Computed values

[r2SCAN meta-GGA] Sc3AlO [Cmmm]: Sc 3d PDOS at EF (states/eV/Sc atom) = 0.71, Al 3p PDOS at EF (states/eV/Al atom) = 0.090, O 2p PDOS at EF (states/eV/O atom) = 0.029
[HISS] UAs [Fm-3m]: theoretical band gap = 0.00 eV [observed: band gap 0 eV (a metal, no gap)]
[SevenNet-l3i5 (machine-learned potential)] CaFeO3 [Pnma]: volume per atom = 11.2 Å^3/atom
[r²SCAN+rVV10 with HSE06 band edges] β-HgS [F-43m], N on S's site, in the growth that favours it most: defect formation energy ΔHD,q (q = +3, EF = EV) = 3.19 eV, defect formation energy ΔHD,q (q = +2, EF = EV) = 3.44 eV
[r²SCAN+rVV10] TlLaP2S6 [P2_1/c]: second-order elastic constant C46 = -7.6 GPa
[r²SCAN+U] CaLaCrTiO6 [Pc]: ΘCW = -65 K
[r2SCAN meta-GGA] Ti2Zn2In [Cmmm]: theoretical band gap = 0.00 eV
[r2SCAN meta-GGA] Mg3MnN4 [Pmn21]: second-order elastic constant C44 = 58.2 GPa, second-order elastic constant C55 = 59.9 GPa, second-order elastic constant C66 = 48.4 GPa
[r²SCAN+rVV10] SrGeS3 [C2/m]: germanium 4s occupation number per atom = 1.2, band center ε_4s − E_VBM of occupied Ge states = -10.07 eV, germanium 4p occupation number per atom = 2.2, sulfur 3p occupation number per atom = 4.9, band center ε_3p − E_VBM of occupied S states = -2.12 eV
[r2SCAN meta-GGA] EuCuP [P6_3/mmc]: elastic shear modulus = 56.6 GPa, elastic modulus = 137 GPa, ν = 0.21, density = 7.03 g cm⁻³, bulk modulus (K) = 78.3 GPa, universal elastic anisotropy index = 0.24
[r2SCAN meta-GGA] La2Au3Al6 [P-62m]: theoretical band gap in the presence of spin-orbit coupling = 0.00 eV
[r²SCAN+rVV10] cubic ZnSe(110)/tetragonal Ga2AsP(100) [zincblende (110)] interface, fit 3 (remark: this method missed its lab check): valence band offset (ZnSe relative to Ga2AsP) = -0.73 eV, conduction band offset (ZnSe relative to Ga2AsP) = -0.34 eV
[r2SCAN meta-GGA] Sc2HfAg [P4/mmm]: ε2^inter(3 eV) = 11, ε2^inter(5 eV) = 5.1
[r2SCAN meta-GGA] BaAu5In [R-3m]: ε2^inter(3 eV) = 9.4, ε2^inter(5 eV) = 4.4
[r2SCAN meta-GGA] TlGdCu2F8 [I422]: volume magnetization μ0M = 0.60 T
[r²SCAN and r²SCAN+rVV10] AgBiSeS [P6_3mc]: largest linear electro-optic coefficient = 3.89 pm/V, largest EO figure of merit n³r = 156 pm/V, maximum n³r/ε with ε along the applied field = 3.21 pm/V
[r2SCAN meta-GGA] (110) InAl3P4 surface [P-43m], outermost layer P, subsurface 2 Al, from the bulk band edges: VBM depth below vacuum = 5.89 eV
[r²SCAN+rVV10] orthorhombic Ru4Si3(001)/rhombohedral Cs2O(0001) (remark: this method failed a lab check: work of separation): interfacial work of separation = 0.62 J/m^2
[r2SCAN meta-GGA] NbSnSb [Fddd]: formation energy from the elements = -0.22 eV atom⁻¹
[r²SCAN+U] Sr2MnScO6 [Fm-3m]: total magnetic moment per atom = 0.40 μ_B/atom
[r2SCAN meta-GGA] Y2Hf4Al3C3 [C2/c]: mean Y Bader volume = 15.8 Å³, mean Hf Bader volume = 14.4 Å³, mean Al Bader volume = 25.5 Å³, mean C Bader volume = 15.2 Å³
[HSE06 hybrid DFT] monoclinic ZrO2 [P21/c], Ga on Zr's site next to La on Zr's site (remark: the host may rearrange around Ga_Zr–La_Zr(0)): (0/2-) CTL above the VBM = 1.60 eV, (0/2-) CTL below the CBM = 3.60 eV
[r²SCAN+rVV10 with HSE06 band edges] cubic CaO(100)/trigonal MgAl2C2(10-11) interface, fit 2: valence band offset (CaO relative to MgAl2C2) = -2.64 eV, conduction band offset (CaO relative to MgAl2C2) = 0.144 eV
[r2SCAN meta-GGA] Pd2Pt4In2B [I4/mmm]: volume per atom = 15.3 Å^3/atom
[MVS] CaCdZnO3 [P2_1/m]: average electron effective mass = 0.27 m_e
[r²SCAN+rVV10] Y5Te6 [C2/m]: perceptual lightness L* = 51, CIE 1976 a* coordinate = -7, b* coordinate in CIELAB colour space = -9, CIE 1976 a,b chroma = 12
[r²SCAN+rVV10] Tl2MgNpSe4 [P2/m]: total magnetic moment per atom = 0.00 μ_B/atom
[DFT (PBEsol)] YRh [P6_3/mmc]: formation energy from the elements = -0.69 eV atom⁻¹ [observed: YRh (Pm-3m): formation enthalpy -152 kJ/mol]
[r2SCAN meta-GGA] ThOSe [P4/nmm]: Pugh ratio (K/G) = 1.96, longitudinal elastic wave velocity (vl) = 4.72 km/s, shear wave velocity = 2.60 km/s, average elastic wave velocity vm = 2.90 km/s, Debye characteristic temperature = 322 K, κph,min = 0.77 W/(m K) [observed: Debye temperature 368 K (PbFCl type, calorimetric, extrapolated to 0 K)]
[r2SCAN meta-GGA] Sn3HfO8 [C2/m]: lowest zone-centre optic mode frequency (negative when imaginary) = 97.29 cm⁻¹, directionally averaged lattice thermal conductivity κL at room temperature = 27.35 W/(m K), isotopically pure lattice thermal conductivity κ_pure at room temperature, averaged over x, y and z = 28.12 W/(m K)
[r2SCAN meta-GGA] Sc2GaB2 [Cmmm]: mean Sc Bader volume = 10.4 Å³, mean Ga Bader volume = 21.5 Å³, mean B Bader volume = 12.1 Å³
[r2SCAN meta-GGA] NaBiHf2O6 [R3]: total (electronic + ionic) dielectric constant = 30.8